Simulation summary

Task: estimate the r2SCAN result for Mg2Sc3 (space group P4/mmm, No. 123).
Answer: interband part of Im ε(ω) at a photon energy of 3 eV 6.8 and interband part of Im ε(ω) at a photon energy of 5 eV 6.7

Task: estimate the r2SCAN result for NbPdTi3 (space group C2/m, No. 12).
Answer: spectral position of the reflectivity minimum 420 nm and reflectivity at the dip wavelength 50 %

Task: estimate the r2SCAN result for Cr3Nb2Si (space group P63/mmc, No. 194).
Answer: lightness in the CIE L*a*b* color space 82, CIELAB a* 0.00, color parameter b* 1 and metric chroma C*_ab 1

Task: estimate the r2SCAN result for AgAlS2 (silver thioaluminate) (space group Pna21, No. 33).
Answer: m_h* along a 1.6 mₑ, hole effective mass along the c axis 2.7 mₑ and b-axis hole effective mass 4.7 mₑ

Q: What does PBEsol give for FeHf3Rh2 (space group P4/mmm, No. 123)?
A: The lowest zone-centre optic mode frequency (negative when imaginary) is 57.73 cm^-1.

Q: What does r2SCAN give for BaCaIr2O8 (space group C2, No. 5)?
A: The ρ is 6.144 g/cm3, the mean nearest-neighbour (NN) spacing is 1.997 angstrom, the lattice parameter c is 6.197 angstrom, the mean interatomic distance between barium and its 6 nearest neighbouring atoms is 2.632 angstrom and the mean interatomic distance between calcium and its 6 nearest neighbouring atoms is 2.387 angstrom.

Task: estimate the r2SCAN+rVV10 result for C14H10BrNS (space group P-1, No. 2).
Answer: shortest C–H bond length 1.08 angstrom, shortest C–N bond length 1.29 angstrom, nearest-neighbour spacing d(C–C) 1.39 angstrom, shortest C–S bond length 1.73 angstrom and shortest C–Br bond length 1.90 angstrom

Q: What does LDA give for CCuMnSc2 (space group P4/mmm, No. 123) (remark: not the ground state)?
A: The magnetic moment per atom is 0.00 μ_B/atom.

Q: What does band alignment (HSE06, as a correction to r2SCAN) give for a (11-1) slab of Gd2Mo3O12 (gadolinium molybdate) (space group C2/c, No. 15) (remark: about 0.7 eV less on a face of like energy)?
A: The HSE06 valence band offset (hole barrier) from GaAs is 4.27 eV.

Task: estimate the r2SCAN+rVV10 with HSE06 band edges result for TbZn(111) on top of silica(101) (I-42d) (remark: this method failed a lab check: a barrier's change between two metals on one substrate; 4f levels left out).
Answer: electron injection barrier 2.41 eV and hole injection barrier 5.41 eV

Q: What does r2SCAN+D4 give for a neutral N monovacancy (site 1 of 4) in Al3N2P (space group Cm, No. 8) (supercell size: 36 atoms, reference: pure elements) (remark: doubtful)?
A: The formation energy is 4.64 eV.

Q: What does MS0 give for C3HfTi2 (space group P3m1, No. 156) (remark: doubtful)?
A: The m_h* (harmonic average over directions) is 0.873 mₑ.

Task: estimate the r2SCAN result for Y2PtTe (space group R-3m).
Answer: average volume per atom 27.1 Å³ per atom

Q: What does r2SCAN give for CuPd5Cd2 (space group I4/mmm)?
A: The average volume per atom is 15.6 Å³ per atom.

Task: estimate the HSE06 result for Ga4AsPSb2 (space group I-4) (+0.5% uniaxial strain along [100]).
Answer: lowest zone-centre optic mode frequency (negative when imaginary) 72.03 cm^-1

Q: What does r2SCAN+rVV10 with HSE06 band edges give for a Ge monovacancy in GeSb2Te4 (GST-124) (space group R3m, No. 160) (at the chemical potential limit most favorable to the defect) (remark: further charges may be stable)?
A: The formation energy ΔE_f with the Fermi level at the center of the bandgap is 0.07 eV.

Task: estimate the LDA result for Ga2GeNi12Ta (space group I4/mmm, No. 139) ((001) biaxial strain, ε = -4.5%).
Answer: electronic DOS in a window of about ±0.4 eV centered on the Fermi energy 0.748 states/eV per atom

Task: estimate the r2SCAN result for a (100) slab of GaHo3O6 (space group Cmc21, No. 36) (a half layer of O termination above Ho, a half layer of O and HoGaO2, from the bulk band edges) (remark: 4f levels left out).
Answer: conduction band minimum below the vacuum level 1.69 eV

Task: estimate the r2SCAN result for FeSTe (space group Pmn21, No. 31) (evaluated at temperature T = 300 K).
Answer: median heat-carrier MFP 68 nm, median group velocity v_g of the heat carriers 3.2 km s⁻¹ and κ-weighted median phonon relaxation time 20 ps

Q: What does r2SCAN+rVV10 give for BiCa4NTe (space group Cmcm, No. 63) (evaluated at temperature T = 600 K)?
A: The median heat-carrier MFP is 23 nm, the median group velocity v_g of the heat carriers is 2.2 km s⁻¹ and the κ-weighted median phonon relaxation time is 9.0 ps.

Q: What does r2SCAN+U give for CrLiO7V2 (space group C2, No. 5)?
A: The ⟨q_Bader⟩(Li) is 0.92 e, the ⟨q_Bader⟩(Cr) is 1.97 e, the ⟨q_Bader⟩(V) is 2.31 e and the ⟨q_Bader⟩(O) is -1.07 e.

Task: estimate the HSE06 + spin-orbit coupling result for As2Ge2Te5 (space group P-3m1, No. 164).
Answer: intrinsic σ/τ at room temperature 0.0027 ×10¹⁸ per Ω m s, intrinsic σ/τ at 600 K 0.38 ×10¹⁸ per Ω m s and intrinsic σ/τ at 900 K 2.5 ×10¹⁸ per Ω m s

Task: estimate the PBEsol result for AgPdSc (space group Fmm2, No. 42).
Answer: electronic DOS in a window of about ±0.4 eV centered on the Fermi energy 0.549 states/eV per atom and highest zone-center phonon frequency of the computed cell 243.6 cm^-1

Task: estimate the a calculation of effective masses (r2SCAN on HSE06's structure, without spin-orbit coupling) result for Zn8Se7S (space group F-43m).
Answer: magnitude of the exchange splitting of the conduction band edge 0.00 eV, energy of the next band above the CBM at the same k-point, relative to the CBM 1.16 eV, minimum splitting between the top two valence bands near the VBM 0.00 eV, hole effective mass in the lightest direction 0.68 mₑ, hole effective mass in the heaviest direction 0.68 mₑ and magnitude of the exchange splitting of the valence band edge 0.00 eV

Task: estimate the r2SCAN result for Au6Cu5Ti (space group Immm, No. 71).
Answer: ⟨ε_2^inter⟩ (800–2500 nm) 50

Task: estimate the r2SCAN result for Ti4Co7Ge4 (space group Fd-3m).
Answer: largest atomic magnetic moment 1.13 Bohr magnetons, spontaneous magnetization 0.31 T, magnitude of the spin polarisation of the Fermi-level density of states 100 % and energetic preference for ferromagnetism over the lowest-lying alternative ordering -4 meV per magnetic atom

Task: estimate the PBEsol+D3 result for Ba3Se2Te (space group P-3m1, No. 164).
Answer: calculated energy band gap 1.43 eV

Task: estimate the r2SCAN result for NpO10Pa4 (space group R-3m, No. 166).
Answer: ρλ figure of merit along the worst transport axis 601 ×10⁻¹⁶ Ω m² and spin polarization of the current 100 %

Task: estimate the r2SCAN+rVV10 result for Bi2Te3 (dibismuth tritelluride) (space group R3m, No. 160).
Answer: incompressibility 29 GPa
Measurements on Bi2Te3 (R-3m) find a bulk modulus of 28.1 GPa (powder, equation-of-state fit below 3.2 GPa).

Task: estimate the r2SCAN result for Cu2V2O7 (copper divanadate) (space group Fdd2, No. 43).
Answer: Cu-projected mean phonon frequency 189 cm^-1, V-projected mean phonon frequency 406 cm^-1 and O-projected mean phonon frequency 431 cm^-1

Q: What does r2SCAN+rVV10 give for Ag(111) on MoB2(01−12) (rhombohedral MoB2 structure)?
A: The work of separation is 2.32 J m-2, the work of adhesion (lesser of the work of separation and twice the metal surface energy) is 2.32 J m-2, the wetting angle θ is 29 degrees and the equilibrium interfacial distance d_0 is 1.95 angstrom.

Q: What does r2SCAN+rVV10 give for Br5Pb2Rb (space group I4/mcm, No. 140)?
A: The 1D u_rms(Rb) at 0 K is 0.057 angstrom, the 1D u_rms(Pb) at 0 K is 0.044 angstrom and the 1D u_rms(Br) at 0 K is 0.053 angstrom.